First-principles data

Within r2SCAN+rVV10, RuSb2 (I4/mcm) (no spin) is found to have a cell volume per atom of 20 A^3/atom. As measured, RuSb2 (Pnnm) has a volume of 21.05 Å³/atom (diffraction). Within r2SCAN+U, BaSrTh2V4O12 (Pm) is found to have a cell volume per atom of 12 A^3/atom. MnPd₂F₈ (C2/c) was studied in r2SCAN+U, where its cell volume per atom equals 14 A^3/atom. Within r2SCAN meta-GGA, ZrSn₃O₈ (P2₁2₁2) is found to have a cell volume per atom of 12 A^3/atom. Within r2SCAN meta-GGA, Sc₇Rh₂Se₂ (Imm2) is found to have a cell volume per atom of 20 A^3/atom. Within r2SCAN meta-GGA, Mg2BeSi3P6 (I-42d) is found to have a cell volume per atom of 20 A^3/atom. MoSTe (Imma) was studied in MACE-MPA-0 (machine-learned potential), where its cell volume per atom equals 21 A^3/atom. Within r2SCAN meta-GGA, Sr3WN4 (C2/c) is found to have a cell volume per atom of 19 A^3/atom. BiSn₅Se₆ (C2/m) was studied in r2SCAN+rVV10, where its cell volume per atom equals 27 A^3/atom. Within PET-OMAD-S (machine-learned potential), TiSiO4 (I41/amd) is found to have a cell volume per atom of 10 A^3/atom. CeRhSi₂ (Cmcm) was studied in r2SCAN meta-GGA, where its cell volume per atom equals 19 A^3/atom. In₂Ta₄MoSe₁₀ (P3̄m1) was studied in rev-vdW-DF2, where its cell volume per atom equals 23 A^3/atom. Na₃AlCr₂Se₆ (C2/m) was studied in r2SCAN meta-GGA, where its cell volume per atom equals 21 A^3/atom. Within r2SCAN+U, Mg2In2O5 (P1) (no spin) is found to have a cell volume per atom of 11 A^3/atom. Within r2SCAN meta-GGA, CaAuF₅ (P1̄) ((001) biaxial strain, ε = -1%) is found to have a cell volume per atom of 17 A^3/atom. Within r2SCAN meta-GGA, CSi₃ (Fmm2) is found to have a cell volume per atom of 15 A^3/atom.